trigonal InTe3 (space group P-3m1, trigonal) | r2SCAN+rVV10 | net magnetic moment 0.00 μB/atom
C9H8O4S (space group P-1) | r2SCAN+rVV10 | hole mass (at 26° from [1−11]) 1.3 m_e | hole mass (at 17° from [11−1]) 3.6 m_e
trigonal GeSi11 (space group P3m1, trigonal) | DFT (PBEsol) | formation energy 0.01 eV/atom
monoclinic AgPSe3 (space group C2/m, monoclinic) | r2SCAN+SOC (remark: The undoped crystal's own electrons and holes change the coefficient by 10 μV/K or more up to 10¹⁹ per cm³ at 900 K, and the second set's often at heavier doping and lower temperature too. Those values hang on the gap, and on giving electrons and holes the same relaxation time. r2SCAN usually makes a gap too narrow. HSE06 gives these bands a gap of 1.53 eV) | undoped Seebeck coefficient with scattering by density of states (600 K) -311 μV/K | undoped Seebeck coefficient with scattering by density of states (900 K) -176 μV/K
TeS (space group P1) | r2SCAN+SOC (remark: The undoped crystal's own electrons and holes change the coefficient by 10 μV/K or more up to 10¹⁸ per cm³ at 900 K, and the second set's often at heavier doping and lower temperature too. Those values hang on the gap, and on giving electrons and holes the same relaxation time. r2SCAN usually makes a gap too narrow. HSE06 gives these bands a gap of 1.33 eV) | undoped conductivity over relaxation time (600 K) 0.00091 ×10¹⁸ per Ω m s | undoped conductivity over relaxation time (900 K) 0.034 ×10¹⁸ per Ω m s
orthorhombic CuPd4La (space group Cmmm, orthorhombic) | DFT (r2SCAN) | calculated band gap 0.00 eV
tetragonal Au2SrS2 (space group I4_1/amd, tetragonal), H_i, defect formation energy minimized over growth conditions | r2SCAN+rVV10 with HSE06 band edges | formation energy with Fermi level in mid gap 1.64 eV
orthorhombic ordered Al0.5In0.5P0.25As0.25Sb0.5 (space group Fmm2, orthorhombic), ε_[100] = -2%, uniaxial | PET-OMat-S (machine-learned potential) | lowest optical phonon at the zone centre (negative if imaginary) 54.80 cm⁻¹
cubic Cu2ZrMg (space group Fm-3m, cubic) | DFT (r2SCAN) | states at the Fermi level 0.39 per eV per atom
tetragonal Au4V (space group I4/m, tetragonal) | DFT (r2SCAN) | bulk modulus 145 GPa
orthorhombic Ni4La2AsPN2 (space group Amm2, orthorhombic) | DFT (PBEsol) | volume 13.8 Å³/atom
hexagonal ordered SrCuSb0.5As0.5 (space group P-6m2, hexagonal) | DFT (r2SCAN) | electrons per atom (filled shells, As 4s) 1.7 | band centre from the Fermi level (filled shells, As 4s) -11.47 eV | electrons per atom (filled shells, As 4p) 4.7 | band centre from the Fermi level (filled shells, As 4p) -3.31 eV
orthorhombic PuHgRbSe3 (space group Cmcm, orthorhombic) | r2SCAN+rVV10 | hole mass (along c) 0.51 m_e | hole mass (along a) 1.8 m_e | hole mass (along b) 4.8 m_e
triclinic C20H10Cl2N2O2 (space group P-1, triclinic) | r2SCAN+rVV10 | volume 9.9 Å³/atom; vs experimental value: volume = 10.48 Å³/atom (300 K, diffraction)
monoclinic CrBaSeO6 (space group C2, monoclinic) | DFT (r2SCAN) | largest spin moment on one atom 2.000 μB
tetragonal SnRhBaGe2 (space group I4mm, tetragonal) | DFT (PBEsol) | resistivity times mean free path, ρλ (in the basal plane) 22.60 10⁻¹⁶ Ω m² | resistivity times mean free path, ρλ (along c) 17.42 10⁻¹⁶ Ω m² | Poisson's ratio (Hill average) 0.291 | longitudinal speed of sound in a polycrystal 4.282 km/s | transverse speed of sound in a polycrystal 2.324 km/s | elastic Debye temperature 274.0 K
rhombohedral Sn2Se3 (space group R-3m, rhombohedral) | hybrid DFT (HSE06) (remark: doubtful: it includes the strain energy of another functional's geometry) | formation energy -0.35 eV/atom
orthorhombic C13H16Ru (space group P2_12_12_1, orthorhombic), pressurized to 4 GPa | r2SCAN+D3(BJ) (remark: doubtful: the cell isn't fully relaxed) | mean electron effective mass 3.47 m_e
monoclinic V2PdSe4S2 (space group C2/m, monoclinic) | r2SCAN+rVV10 (remark: metallic, and in good metals electrons carry most of the heat) | bulk over shear modulus 1.99 | longitudinal sound speed 3.66 km/s | transverse sound speed 2.01 km/s | mean sound speed 2.24 km/s | Debye temperature 249 K | minimum lattice thermal conductivity 0.59 W/(m K)
(Ta2O5)0.562(ZrO2)0.312(TiO2)0.125 glass | DFT (r2SCAN) (remark: a learned potential made the glass) | static dielectric constant 21.0
triclinic Cs5NiO6 (space group P-1, triclinic) | r2SCAN+U | density 4.55 g/cm³ | energy above competing phases 17 meV/atom
cubic In2Ge2O7, Hg_In, site fraction 1/8 | ωB97X | calculated widest gap near the Fermi level 2.734 eV | calculated gap between filled and empty levels 0.000 eV | net spin moment of the cell 1 μB | largest spin moment on one atom 0.180 μB; vs experimental value: undoped In2Ge2O7 (C2/m): band gap = 4.43 eV
rhombohedral Na3CmCl6 (space group R3, rhombohedral) | r2SCAN+rVV10 | sizes of spin moments (with spin-orbit coupling, Cm) 6.50 μB | net spin moment (with spin-orbit coupling) 6.84 μB per formula unit
tetragonal Ir2RhNiCo4 (space group P4/mmm, tetragonal) | DFT (r2SCAN) | elastic constant (C11) 315 GPa | elastic constant (C12) 174 GPa | elastic constant (C13) 199 GPa | elastic constant (C33) 315 GPa | elastic constant (C44) 147 GPa | elastic constant (C66) 153 GPa
tetragonal ordered Ba0.5Sr0.5InAl (space group P4mm, tetragonal) | DFT (PBEsol) | volume 29.1 Å³/atom
NaAgBe2Cl6 (space group C2/c) | hybrid DFT (HSE06) | calculated band gap 5.21 eV
P4/mmm FeNi(100) on top of Pnma MoO3(100) | r2SCAN+rVV10 with HSE06 band edges (remark: this method failed a lab check: a barrier's change between two metals on one substrate) | electron barrier 0.259 eV | hole barrier 2.94 eV
orthorhombic Rh5MnTi6 (space group Cmmm, orthorhombic) | DFT (r2SCAN) | Curie temperature 40 K | mean field temperature 63 K | Curie Weiss temperature 63 K | magnon bandwidth 159 meV
I4/mmm Pt2Si(101) on R-3c AlF3(01-12) | r2SCAN+rVV10 (remark: this method failed a lab check: work of separation) | work of separation 0.315 J/m²
triclinic C24H16Cl4Hg2N6 (space group P-1, triclinic) | r2SCAN+rVV10 | electrons per atom (filled shells, Hg 5d) 9.9 | band centre from the valence band top (filled shells, Hg 5d) -5.05 eV | electrons per atom (filled shells, C 2p) 2.7 | band centre from the valence band top (filled shells, C 2p) -4.92 eV | electrons per atom (filled shells, N 2p) 3.5 | band centre from the valence band top (filled shells, N 2p) -3.84 eV
florenskyite (FeTiP) | DFT (r2SCAN) | rms displacement along one axis at 298 K (Ti) 0.062 Å | rms displacement along one axis at 298 K (Fe) 0.067 Å | rms displacement along one axis at 298 K (P) 0.062 Å
BaMg3Al (space group P21/m) | DFT (r2SCAN) | interband ε2 (0.5 eV) 60 | interband ε2 (0.75 eV) 44 | interband ε2 (1 eV) 33 | interband ε2 (1.25 eV) 28 | interband ε2 (1.5 eV) 28 | interband ε2 (2 eV) 25